Simulation summary

Measurements on unstrained Au1 Cl3 (P21/c) find a volume of 26.81 Å³/atom (diffraction).
Q: What does rev-vdW-DF2 give for monoclinic Au1 Cl3 [P2_1/c] (-0.5% uniaxial strain along [100])?
A: The volume is 26.3 Å³ per atom.

Q: What does r2SCAN+D3(BJ) give for Bi7SbS12 [Pm]?
A: The volume is 24.9 Å³ per atom.

Task: estimate the r2SCAN+rVV10 result for triclinic C5H5NICl [P-1].
Answer: elastic constant (C24) 0.6 GPa, elastic constant (C25) -3.3 GPa, elastic constant (C26) -3.3 GPa, elastic constant (C34) 1.8 GPa, elastic constant (C35) 7.0 GPa and elastic constant (C36) 2.0 GPa

Task: estimate the PBEsol result for tetragonal Cd1 Co2 P2 [I4/mmm] (+1.5% biaxial strain in the (100) plane, other dimensions held).
Answer: lowest optical phonon at the zone centre (negative if imaginary) 106.4 cm⁻¹

Q: What does PBEsol give for orthorhombic As1 Hf1 P2 Ta2 [Amm2]?
A: The lowest optical phonon at the zone centre (negative if imaginary) is 105.4 cm⁻¹, the electron-phonon coupling constant λ is 0.415 and the electrons' mean free path at 300 K is 3.599 nm.

Task: estimate the G0W0@r2SCAN, before the exciton result for rhombohedral I1 O6 Si3 [R-3m].
Answer: calculated band gap by G0W0, before the exciton 5.00 eV

Task: estimate the r2SCAN with HSE06 band edges result for Pm_Ba in monoclinic Ba1 O4 W1 [P2_1/c] (site 4e at 0.5 0.56 0.85) (remark: further charges may be stable; 4f levels left out).
Answer: transition level above valence band (+1/0) 4.09 eV and transition level below conduction band (+1/0) 1.04 eV

Q: What does r2SCAN give for tetragonal Co2 Ga1 Ni9 [P4/mmm]?
A: The interband ε2 (0.5 eV) is 115, the interband ε2 (0.75 eV) is 59, the interband ε2 (1 eV) is 60, the interband ε2 (1.25 eV) is 40, the interband ε2 (1.5 eV) is 32 and the interband ε2 (2 eV) is 23.

Q: What does r2SCAN give for cubic Cu5 Ti1 [F-43m]?
A: The shear modulus is 68.0 GPa, the Young's modulus is 179 GPa, the Poisson ratio is 0.31, the density is 8.10 g/cm³, the hydrostatic bulk modulus is 158 GPa and the universal anisotropy index is 0.11.

Q: What does PET-OMAD-S (machine-learned potential) give for 4H-Ag [P63/mmc] (+1% biaxial strain in the (0001) plane)?
A: The lowest optical phonon at the zone centre (negative if imaginary) is 60.10 cm⁻¹.

Task: estimate the r2SCAN + SOC result for electrons in BaMg5Si3 [Cmcm] (remark: The undoped crystal's own electrons and holes change the coefficient by 10 μV/K or more up to 10¹⁹ per cm³ at 300 K, up to 10²⁰ at 600 K and up to 10²⁰ at 900 K, and the second set's often at heavier doping and lower temperature too. Those values, of which some even have their sign reversed, hang on the overlap, and on giving electrons and holes the same relaxation time. r2SCAN can close a real gap. HSE06 gives these bands a gap of 0.07 eV).
Answer: highest power factor over relaxation time (300 K) 9.5 ×10¹⁰ W/(m K² s), highest power factor over relaxation time (600 K) 25 ×10¹⁰ W/(m K² s) and highest power factor over relaxation time (900 K) 40 ×10¹⁰ W/(m K² s)

Q: What does r2SCAN give for Be_Si (site 1 of 2) in beta-FeSi2 (3.12% Be) (remark: doubtful: the moment doesn't fit the electron count, so bands are partly filled on this k-mesh)?
A: The net spin moment of the cell is 1.496 μB and the largest spin moment on one atom is 1.227 μB.

Q: What does PBEsol give for orthorhombic Mg2 Pb2 Se5 Zn1 [Imm2] (remark: doubtful)?
A: The mean electronic relative permittivity is 7.126 and the long-wavelength refractive index (mean over directions) is 2.669.

Q: What does r2SCAN give for Mg4In5Sn2 [P2/m]?
A: The field gradient Vzz (Sn) is 8.31 ×10²¹ V/m² and the field gradient's asymmetry (Sn) is 0.38.

Q: What does r2SCAN with HSE06 band edges give for V on Ti's site in baddeleyite-type TiO2 [P21/c]?
A: The zero phonon line (hole capture at charge 0) is 1.98 eV, the relaxation energy (hole capture at charge 0) is 0.53 eV, the mean phonon energy (hole capture at charge 0) is 77 meV and the emission peak if radiative (hole capture at charge 0) is 1.45 eV.

Q: What does HSE06 give for monoclinic Cs2 Ge1 Sn1 Te4 [P2_1/c]?
A: The calculated band gap is 1.81 eV.

Task: estimate the r2SCAN result for BaMgAgAl [R3m].
Answer: states at the Fermi level per eV per atom of its element (Ba 5d) 1.14, states at the Fermi level per eV per atom of its element (Ag 4d) 0.046 and states at the Fermi level per eV per atom of its element (Al 3p) 0.58

Task: estimate the r2SCAN+rVV10 result for orthorhombic Fe1 Rb3 S3 [Cmce].
Answer: energy above hull 0.0 meV/atom, cohesive energy 3.57 eV/atom and density 3.25 g/cm³

Task: estimate the r2SCAN with HSE06 band edges result for Mg_i in orthorhombic Mg1 O4 Se1 [Pnma] (in equilibrium with the phases into which the crystal would decompose) (remark: further charges may be stable).
Answer: formation energy with Fermi level in mid gap 1.77 eV

Experimentally, HgTe (F-43m) has a refractive index of 3.7.
Task: estimate the r2SCAN result for cinnabar HgTe.
Answer: onset of strong absorption (10 per μm) 1.902 eV, reflectance at 589 nm 50.13 %, refractive index at 589 nm 5.345, extinction coefficient at 589 nm 1.616, refractive index at 193 nm 1.082 and extinction coefficient at 193 nm 1.610

Q: What does r2SCAN give for tetragonal Cu1 Pt12 Zn3 [P4/mmm]?
A: The mean Bader charge (Pt) is -0.25 e, the mean Bader charge (Cu) is 0.52 e and the mean Bader charge (Zn) is 0.82 e.

Task: estimate the r2SCAN result for rhombohedral Al1 Au4 Ga2 Sr1 [R-3m].
Answer: interband ε2 (0.5 eV) 50, interband ε2 (0.75 eV) 66, interband ε2 (1 eV) 55, interband ε2 (1.25 eV) 30, interband ε2 (1.5 eV) 23 and interband ε2 (2 eV) 22

Task: estimate the r2SCAN result for trigonal F6 Li2 Si1 [P321] (remark: signs depend on the cell's orientation).
Answer: electrons' part of the Pockels coefficient (r11) 0.01 pm/V and electrons' part of the Pockels coefficient (r41) 0.00 pm/V

Q: What does r2SCAN give for orthorhombic La1 Mg1 Si1 [Pnma]?
A: The reflectance (450 nm) is 51 %, the reflectance (550 nm) is 48 %, the reflectance (633 nm) is 51 % and the reflectance (650 nm) is 51 %.

Q: What does r2SCAN give for Pd3Pt6Ag [P-3m1]?
A: The log moment slope with log volume is 10.6 and the hydrostatic bulk modulus is 218 GPa.

Task: estimate the LDA result for RbLiCdO2 [C2/m] (+3% biaxial strain in the (001) plane).
Answer: calculated band gap 1.14 eV

Q: What does vdW-DF-cx give for trigonal C4 Mo1 Nb7 [P3m1] (remark: doubtful: it includes the strain energy of another functional's geometry)?
A: The energy of mixing from CMo2 and CNb2 in the P-3m1 structure is -9.824 meV/atom.

Task: estimate the r2SCAN+U+rVV10 result for tetragonal Cl4 K1 V1 [I4_1/amd].
Answer: electron density of states mass 5.9 m_e, effective density of conduction states at 300 K 3.6e+20 per cm³, distance to the next conduction band of its spin 0.00 eV, distance to the conduction bottom of the other spin 0.93 eV, hole mass 11 m_e and hole density of states mass 7.6 m_e

Task: estimate the r2SCAN result for cubic Cu3 Ge4 O12 Sr1 [Im-3] (on the lattice of SrCu3Sn4O12) (remark: doubtful: two programs disagree under PBEsol).
Answer: bulk modulus 84 GPa

Q: What does r2SCAN+rVV10 with HSE06 band edges give for orthorhombic BaTiO3(100) on a tetragonal Zn3P2(001) substrate?
A: The valence offset (film less substrate) is -3.00 eV and the conduction offset (film less substrate) is -0.66 eV.

Q: What does r2SCAN give for orthorhombic N1 Nb3 Si1 [Cmcm]?
A: The plasma frequency is 3.44 eV, the rms Fermi velocity is 4.24 ×10⁵ m/s, the resistivity times mean free path is 19.0 ×10⁻¹⁶ Ω m², the lowest plasma frequency is 2.37 eV, the highest plasma frequency is 4.63 eV and the resistivity times mean free path along best axis is 11.7 ×10⁻¹⁶ Ω m².

Q: What does WC give for hexagonal In1 N1 Zn2 [P6_3/mmc]?
A: The calculated band gap is 0.00 eV.